DFT results

Calculations on ReW<sub>7</sub>Y<sub>16</sub>O<sub>48</sub> (P1) with DFT-r2SCAN (remark: the magnetic order is undecided) yield a largest site-resolved magnetic moment of 0.40 μ_B, a μ_0M_s of 0.01 T and an energy gain of the FM state over the most stable alternative spin configuration of 0.0 meV per magnetic atom. Calculations on AlNb<sub>3</sub>CN (P-3m1) with DFT-PBEsol (remark: without LO-TO splitting) yield a top zone-centre optical mode of 651 cm-1. Calculations on AgZr<sub>4</sub>Mg (P4/mmm) with SevenNet-l3i5 (machine-learned potential) yield a softest optical mode frequency at q = 0 (negative if unstable) of 64.56 cm-1. With r²SCAN with HSE06 band edges, we obtain for an O<sub>i</sub> center in Hf<sub>3</sub>SiO<sub>8</sub> (I-42m) a number of unpaired electrons per defect of charge +2 of 0.00, a number of unpaired electrons per defect of charge +1 of 1, a number of unpaired electrons per defect of charge 0 of 0.00 and a number of unpaired electrons per defect of charge -2 of 0.00. Calculations on TiMgN<sub>2</sub> (R-3m) with DFT-HSE06 yield a theoretical minimum direct band gap of 2.59 eV, a crystal density of 4.30 g cm⁻³ and a ΔE vs. competing phases of -122 meV/atom. Calculations on ZnGeP<sub>2</sub>O<sub>8</sub> (C2/m) with DFT-r2SCAN yield an absolute value of the nuclear quadrupole coupling constant of germanium of 28.6 MHz, a highest Ge NQR frequency of 4.74 MHz, a main component V<sub>zz</sub> of the EFG tensor at P of -2.69 ×10²¹ V/m² and a η<sub>Q</sub>(P) of 0.11. With DFT-r2SCAN, we obtain for TiP<sub>2</sub>O<sub>7</sub> (P2<sub>1</sub>) a theoretical VBM–CBM gap of 3.33 eV. With rVV10, we obtain for Nb<sub>5</sub>TaC<sub>3</sub>Te<sub>6</sub> (Cm) (lattice parameters set to TaNb<sub>5</sub>C<sub>3</sub>Se<sub>6</sub> values) (remark: doubtful: a control may not isolate what it is meant to, or may not be quite as described) a bulk elastic modulus of 152 GPa. Calculations on TiSnB<sub>2</sub>O<sub>6</sub> (R-3) with DFT-HSE06 yield an electronic dielectric constant of 4.74, an optical index n of 2.18, a birefringence of 0.067, a R (below E<sub>g</sub>) of 0.137 and an electronic polarizability volume of 14.7 Å³ per formula unit. With r²SCAN+rVV10, we obtain for Bi<sub>2</sub>La<sub>3</sub>S (P-3m1) a CIELAB lightness L* of 66, a CIE 1976 a* coordinate of 0.00, a b* coordinate in CIELAB colour space of 0.00 and a C* value in CIELAB color space of 0.00. With DFT-HSE06, we obtain for LiK<sub>2</sub>Cs<sub>3</sub>Sb<sub>2</sub> (R-3m) a theoretical smallest direct gap of 1.736 eV. Calculations on Ir<sub>3</sub>V (Pm-3m) with HSE12 yield an average DOS within approximately ±0.4 eV of the Fermi level of 0.308 states/eV per atom. Calculations on Mo<sub>2</sub>MgCuBa<sub>2</sub>F<sub>14</sub> (C2/c) with DFT-HSE06 yield a maximum absolute site-projected moment within Mo spheres of 1.70 μ_B and a maximum absolute site-projected moment within Cu spheres of 0.81 μ_B. With DFT-HSE06, we obtain for C18H17N3O2 (P-1) a theoretical VBM–CBM gap of 3.21 eV. With DFT-r2SCAN, we obtain for AuSr<sub>2</sub>O<sub>3</sub> (C2/m) a theoretical Kane energy at the minimum direct band gap of 2.83 eV. Calculations on Ni<sub>13</sub>Si<sub>3</sub> (Im-3m) with DFT-r2SCAN yield a charge-current spin polarization P<sub>j</sub> (majority spin positive) of 33 %, a ħω_p (minimum over directions) of 3.34 eV, a maximum plasma frequency over all directions of 3.34 eV, a product of bulk resistivity and electron mean free path of 12.6 10⁻¹⁶ Ω m², a ρλ figure of merit along the optimum axis of 12.6 10⁻¹⁶ Ω m² and a resistivity times electron mean free path along the axis where the product is largest of 12.6 10⁻¹⁶ Ω m². With PBEsol+DMFT at 600 K with a fixed double counting, paramagnetic, we obtain for Pd<sub>4</sub>CoB (C2/m) (double counting: fixed, bands: pbesol, kelvin: 600) a paramagnetic DMFT band gap of 0.0 eV, a mass renormalisation factor within DMFT of 3.40, a Sommerfeld coefficient γ per formula unit from DMFT of 45.0 mJ/(mol K²), a largest PM-state long-lived site magnetic moment along one axis calculated with DMFT of 1.30 μ_B and a largest equal-time local moment along one axis in DMFT of 1.74 μ_B. Calculations on CrRbTeO<sub>6</sub> (P312) (under 10 GPa) with DFT-PBEsol yield a highest spin magnetic moment among all atomic sites of 0.967 μ_B, a magnetocrystalline anisotropy energy (positive for an easy axis) of -0.010 meV/atom, a magnetocrystalline anisotropy energy per unit volume (positive values favor an easy axis) of -0.120 MJ/m³ and an orbital magnetic moment μ<sub>L</sub> of the most magnetic species of -0.003 μ_B. Calculations on PtCdPb<sub>2</sub>O<sub>6</sub> (Cmmm) with DFT-r2SCAN yield an unscreened Drude plasma energy of 1.66 eV, a minimum Drude plasma frequency over polarization directions of 1.13 eV, a fraction of incident sunlight absorbed by an opaque specimen of 76 %, a VLT (10 nm film) of 65 %, a width of the hyperbolic frequency range of 0.14 eV and a mean ε2 over 800–2500 nm (interband only, no Drude term) of 5.1. With r²SCAN+rVV10, we obtain for SrGaAlSe4 (P4/nbm) (at 600 K) a κ<sub>L</sub> along a in a single 100 nm grain of 0.87 W m-1 K-1, a κ<sub>L</sub> ∥ b (within one 100 nm grain) of 0.87 W m-1 K-1 and a κ<sub>L</sub> ∥ c (within one 100 nm grain) of 1.8 W m-1 K-1. Measurements on TaSrO2N (I4/mcm) find an optical gap of 2.1 eV (powder, diffuse reflectance onset). Measurements on TaSrO2N (alloy, I4/mcm) find a band gap of 2.11 eV. With DFT-HSE06, we obtain for TaSrO<sub>2</sub>N (Pmn2<sub>1</sub>) a theoretical minimum direct band gap of 2.16 eV, a theoretical band gap with SOC of 2.10 eV and a theoretical E<sub>g</sub>^dir (with SOC) of 2.10 eV. With r²SCAN+rVV10 shifted to the HSE06 gap, we obtain for ordered Zr<sub>0.75</sub>Ti<sub>0.25</sub>S<sub>2</sub> (R-3m) a theoretical energy difference ΔE (absorption onset minus band gap) of 0.36 eV, an optical absorption edge at 10 μm⁻¹ (direct transitions only) of 2.17 eV, a direct absorption coefficient at 589 nm of 7.9 per μm and an ideal solar cell efficiency η (thickness L = 0.5 μm, direct absorption) of 23.9 %. With r²SCAN + SOC, we obtain for Cu<sub>2</sub>SrGeSe<sub>4</sub> (Ama2) (remark: The undoped crystal's own electrons and holes change the coefficient by 10 μV/K or more up to 10¹⁹ per cm³ at 900 K, and the second set's often at heavier doping and lower temperature too. Those values hang on the gap, and on giving electrons and holes the same relaxation time. r2SCAN usually makes a gap too narrow. HSE06 gives these bands a gap of 1.70 eV) a thermopower S (undoped, a direction, 600 K) of -14 uV/K, a thermopower S (undoped, a direction, 900 K) of -34 uV/K, an intrinsic S<sub>bb</sub>(600 K) of -529 uV/K, an intrinsic S<sub>bb</sub>(900 K) of -376 uV/K, a Seebeck tensor component S<sub>cc</sub> at 600 K without doping of -571 uV/K and a Seebeck tensor component S<sub>cc</sub> at 900 K without doping of -364 uV/K. Calculations on Pa<sub>4</sub>BaO<sub>10</sub> (R-3m) with DFT-HSE06 yield a maximum absolute site-projected moment within Pa spheres of 0.77 μ_B.